Q: What does r2SCAN+U give for cadmium ferrite (CdFe<sub>2</sub>O<sub>4</sub>)?
A: The density is 5.75 g/cm³ and the energy above competing phases is 15 meV/atom.
Experiment gives it a density of 5.76 g/cm³ (spinel, X-ray density).

Q: What does r²SCAN give for orthorhombic Au1 F6 Ti1 (space group No. 65)?
A: The magnetic moment is 0.00 μB/atom.

Task: estimate the PBE+D3 result for rhombohedral In1 Na1 Se2 (space group No. 166).
Answer: volume 23.9 Å³/atom
In the lab, it shows a volume of 23.79 Å³/atom (diffraction).

Task: estimate the optB86b-vdW result for GeCl2 (space group P41212).
Answer: formation energy -0.94 eV/atom

Task: estimate the r²SCAN result for cubic NiSe<sub>2</sub>.
Answer: formation energy -0.33 eV/atom
Measurements on NiSe2 (Pa-3) find a formation enthalpy of -109 kJ/mol (at 298 K).

Task: estimate the r²SCAN result for Li2Pt4ZnAl (space group P4/mmm).
Answer: magnetic moment 0.00 μB/atom

Q: What does GGA-PBEsol give for rhombohedral ordered Sc<sub>0.5</sub>Al<sub>0.5</sub>N (space group No. 166) (remark: without LO-TO splitting)?
A: The highest zone-center phonon is 740 cm-1.

Task: estimate the PBEsol+SOC result for gamma''-NbNi<sub>3</sub> (space group No. 139).
Answer: density of states within about 0.2 eV of the Fermi level 0.416 states/eV per atom and mean Fermi velocity 4.020 10⁵ m/s

Task: estimate the an independent-particle absorption spectrum (r2SCAN, shifted to HSE06's gap) result for tetragonal Nb2 O5 (space group No. 141).
Answer: birefringence at 589 nm 0.220, refractive index at 589 nm 2.37 and theoretical height of the onset of absorption above the band gap 0.85 eV
In the lab, Nb2 O5 (B, C2/c) shows a refractive index of 2.64 (at 632.8 nm).

Q: What does PET-OMat-S (machine-learned potential) give for CaAl2Si2-type BaCd<sub>2</sub>As<sub>2</sub>?
A: The mean lattice thermal conductivity at 300 K is 2.242 W/(m K), the lattice thermal conductivity across the c axis at 300 K is 2.373 W/(m K), the lattice thermal conductivity along the c axis at 300 K is 1.982 W/(m K) and the mean lattice thermal conductivity at 300 K with a single isotope of each element is 2.256 W/(m K).
As measured, it has a thermal conductivity of 2.8 W/(m K) (polycrystal, 300 K, less the electrons' part) and a thermal conductivity of 2.83 W/(m K) (polycrystal, 295 K, laser flash).

Q: What does r²SCAN give for tetragonal Ba2 O8 Si2 Sn1 (space group No. 100)?
A: The density is 4.91 g/cm³, the energy above competing phases is 52 meV/atom and the cohesive energy is 5.90 eV/atom.

Task: estimate the r²SCAN result for monoclinic Hg2 Mo1 O8 Te2 (space group No. 15).
Answer: volume 19.4 Å³/atom

Q: What does MACE-MPA-0 (machine-learned potential) give for tetragonal Cu1 In1 Ti2 (space group No. 139)?
A: The formation energy is -0.09 eV/atom.

Q: What does GGA-PBEsol give for a nanosheet of Sb2 Se3?
A: The theoretical band gap is 0.48 eV.

Q: What does r²SCAN give for LaAuGe (space group P63mc)?
A: The density is 9.43 g/cm³ and the states at Fermi level is 0.18 per eV per atom.

Task: estimate the r2SCAN+D3(BJ) result for tetragonal ordered KBr<sub>0.5</sub>Cl<sub>0.5</sub> (space group No. 123).
Answer: hole mass (harmonic mean over directions) 1.459 m_e